Simulation summary

* Cu₃PtLa₄ in #25: r2SCAN meta-GGA energy above hull (E_hull) 30 meV/atom, energy of cohesion 4.57 eV per atom, density of states at the Fermi level 0.85 per eV per atom, Sommerfeld constant without mass enhancement 16.00 mJ/(mol K²), crystallographic density Dx 7.74 g/cm³, energy of formation including the spin-orbit interaction -0.428 eV per atom
* paramelaconite (Cu₄O₃): harmonic phonons (r2SCAN, with PBEsol+U's Born charges) S_vib(298 K, r2SCAN) 172.2 J/(mol K), harmonic phonon specific heat Cph at 298 K using the r2SCAN functional 139.3 J/(mol K), maximum Γ-point phonon frequency ω_max (r²SCAN, no non-analytic term correction) 668 cm^-1, frequency of the leading phonon instability in r²SCAN (negative, 0 if no mode is unstable) 0 cm^-1, min ω_opt(Γ) (r2SCAN, < 0 if imaginary) 58 cm^-1, r2SCAN phonon frequency averaged over all modes 311 cm^-1; vs experimental value: Cu4O3 (I41/amd): highest zone-centre phonon 651 cm⁻¹ (film, micro-Raman)
* TlSm in #123: r2SCAN meta-GGA (remark: 4f levels left out) density of states at the Fermi level 0.58 per eV per atom, Sommerfeld constant without mass enhancement 2.72 mJ/(mol K²), crystallographic density Dx 10.48 g/cm³, net non-4f magnetic moment 0.00 μB per formula unit, total DOS at the Fermi energy calculated with SOC 0.56 per eV per atom
* InHfScN in #187: r2SCAN, harmonic edge wavenumber ratio ν_high/ν_low for the first gap in the r2SCAN lattice vibration spectrum (1 in the absence of a gap) 1.07, E_ZPE (r2SCAN) 45.9 meV/atom, S_vib(298 K, r2SCAN) 110.8 J/(mol K)
* AlZn₂Ag₉ in #123: r2SCAN meta-GGA energy above hull (E_hull) 30 meV/atom, energy of cohesion 2.71 eV per atom, density of states at the Fermi level 0.27 per eV per atom, Sommerfeld constant without mass enhancement 7.7 mJ/(mol K²), crystallographic density Dx 9.44 g/cm³
* LuCoSi in Pnma: r2SCAN meta-GGA energy above hull (E_hull) 0.0 meV/atom, energy of cohesion 5.29 eV per atom, density of states at the Fermi level 0.58 per eV per atom, Sommerfeld constant without mass enhancement 4.08 mJ/(mol K²), crystallographic density Dx 9.24 g/cm³
* Ba2Au3Sn5 in C2/c: r2SCAN meta-GGA energy above hull (E_hull) 0.0 meV/atom, energy of cohesion 3.67 eV per atom, density of states at the Fermi level 0.26 per eV per atom, Sommerfeld constant without mass enhancement 6.2 mJ/(mol K²), crystallographic density Dx 8.85 g/cm³, energy of formation including the spin-orbit interaction -0.609 eV per atom
* AuNi₃O in #221: PBEsol+DMFT electronic heat capacity coefficient 31.070 mJ/(mol K²)
* WGd₃O₆Cl₃ in #176: r2SCAN meta-GGA CV at 50 K 62 J/(mol K), CV at 100 K 140 J/(mol K), CV at 200 K 225 J/(mol K), CV at 298 K 265 J/(mol K), CV at 600 K 306 J/(mol K), CV at 1000 K 317 J/(mol K)
* MoCu₄O₅ in #90: PET-MAD, harmonic, at constant volume, on a structure that the potential relaxed and DFT didn't harmonic heat capacity at 298 K by a learned potential 197 J/(mol K)
* Pb₃Ti₅ in #63: PBEsol+DMFT at 600 K with a fixed double counting smaller of the magnetic-ion shares of the valence and conduction band edge states in DMFT, taken as 0 when no gap exists or a wide band sets it 0.00 %, electronic heat capacity coefficient by DMFT 32.48 mJ/(mol K²)
* Ni₂Pt in #63: PBEsol+DMFT electronic heat capacity coefficient 33.87 mJ/(mol K²)
* Al₄GaP₅ in #44: r2SCAN meta-GGA S_vib(50 K) 11 J/(mol K), S_vib(100 K) 49 J/(mol K), S_vib(200 K) 138 J/(mol K), S_vib(298 K) 213 J/(mol K), S_vib(600 K) 371 J/(mol K), S_vib(1000 K) 494 J/(mol K)
* Ga₂AlMo₃Sb₃ in #42, biaxial ε∥ = -1.6%, (100) plane: PBEsol+DMFT electronic heat capacity coefficient 2.700 mJ/(mol K²)
* GaNb₄GeC₂ in #187: r2SCAN meta-GGA energy above hull (E_hull) 16 meV/atom, energy of cohesion 6.55 eV per atom, density of states at the Fermi level 0.34 per eV per atom, Sommerfeld constant without mass enhancement 6.48 mJ/(mol K²), crystallographic density Dx 7.75 g/cm³
* Al₃AuCu₂Zr₃ in #189: r2SCAN meta-GGA energy above hull (E_hull) 11 meV/atom, energy of cohesion 4.87 eV per atom, density of states at the Fermi level 0.30 per eV per atom, Sommerfeld constant without mass enhancement 6.39 mJ/(mol K²), crystallographic density Dx 7.27 g/cm³, energy of formation including the spin-orbit interaction -0.549 eV per atom
* Co₈HfY₃ in #160: r2SCAN meta-GGA energy above hull (E_hull) 76 meV/atom, energy of cohesion 4.82 eV per atom, density of states at the Fermi level 0.73 per eV per atom, Sommerfeld constant without mass enhancement 20.5 mJ/(mol K²), crystallographic density Dx 8.47 g/cm³, energy of formation including the spin-orbit interaction -0.110 eV per atom
* SnCo₂Hf₂ in #127: r2SCAN meta-GGA energy above hull (E_hull) 33 meV/atom, energy of cohesion 5.46 eV per atom, density of states at the Fermi level 0.24 per eV per atom, Sommerfeld constant without mass enhancement 2.80 mJ/(mol K²), crystallographic density Dx 11.65 g/cm³, energy of formation including the spin-orbit interaction -0.377 eV per atom
* Ag2NiO2 in R-3m: PBEsol+DMFT electronic heat capacity coefficient 45.515 mJ/(mol K²); vs experimental value: Ag2NiO2 (C2/m): Sommerfeld coefficient 18.8 mJ/(mol K²) (below 11 K, by heat-relaxation calorimetry, on a powder)
* La2YRh4Sb3 in P-4m2: r2SCAN meta-GGA energy above hull (E_hull) 29 meV/atom, energy of cohesion 5.12 eV per atom, density of states at the Fermi level 0.61 per eV per atom, Sommerfeld constant without mass enhancement 14.4 mJ/(mol K²), crystallographic density Dx 8.50 g/cm³, energy of formation including the spin-orbit interaction -0.982 eV per atom
* TcNb₂Ta₂ in #139: r2SCAN meta-GGA energy above hull (E_hull) 16 meV/atom, energy of cohesion 7.26 eV per atom, density of states at the Fermi level 0.72 per eV per atom, Sommerfeld constant without mass enhancement 8.45 mJ/(mol K²), crystallographic density Dx 12.53 g/cm³, energy of formation including the spin-orbit interaction -0.255 eV per atom
* AlGa₃Zn₂ in #65: r2SCAN meta-GGA energy above hull (E_hull) 142 meV/atom, energy of cohesion 2.37 eV per atom, density of states at the Fermi level 0.39 per eV per atom, Sommerfeld constant without mass enhancement 5.46 mJ/(mol K²), crystallographic density Dx 6.01 g/cm³
* InNb₂ in #139: PBEsol+DMFT electronic heat capacity coefficient 6.303 mJ/(mol K²)
* InAg₃Cl₇ in #8: r2SCAN+rVV10 energy above hull (E_hull) 66 meV/atom, energy of cohesion 2.82 eV per atom, density of states at the Fermi level 0.38 per eV per atom, Sommerfeld constant without mass enhancement 9.9 mJ/(mol K²), crystallographic density Dx 4.10 g/cm³
* Zr3CoAl3Sn2 in P-62m: PBEsol+DMFT electronic heat capacity coefficient 33.264 mJ/(mol K²)
* La₃Si₅ in #190: r2SCAN meta-GGA energy above hull (E_hull) 0.0 meV/atom, energy of cohesion 5.14 eV per atom, density of states at the Fermi level 0.35 per eV per atom, Sommerfeld constant without mass enhancement 6.56 mJ/(mol K²), crystallographic density Dx 4.90 g/cm³
* AlMoTi₂ in #131: PBEsol+DMFT electronic heat capacity coefficient 19.236 mJ/(mol K²)
* InCo₃Ti₂ in #164: r2SCAN meta-GGA energy above hull (E_hull) 12 meV/atom, energy of cohesion 4.64 eV per atom, density of states at the Fermi level 0.35 per eV per atom, Sommerfeld constant without mass enhancement 4.92 mJ/(mol K²), crystallographic density Dx 7.83 g/cm³
* NbMoVS₆ in #8: PBEsol+DMFT electronic heat capacity coefficient 7.821 mJ/(mol K²)
* Ba2GdMoO6 in C2/m: r2SCAN+U S_vib(50 K) 28 J/(mol K), S_vib(100 K) 87 J/(mol K), S_vib(200 K) 191 J/(mol K), S_vib(298 K) 270 J/(mol K), S_vib(600 K) 428 J/(mol K), S_vib(1000 K) 551 J/(mol K)
* Al₂Pt₂La in #129: r2SCAN meta-GGA energy above hull (E_hull) 13 meV/atom, energy of cohesion 5.69 eV per atom, density of states at the Fermi level 0.75 per eV per atom, Sommerfeld constant without mass enhancement 8.85 mJ/(mol K²), crystallographic density Dx 9.93 g/cm³, energy of formation including the spin-orbit interaction -1.183 eV per atom
* HgCu₂GeSe₂S₂ in #42: r2SCAN meta-GGA CV at 50 K 71.2 J/(mol K), CV at 100 K 128.8 J/(mol K), CV at 200 K 173.6 J/(mol K), CV at 298 K 187.2 J/(mol K), CV at 600 K 196.0 J/(mol K), CV at 1000 K 198.4 J/(mol K)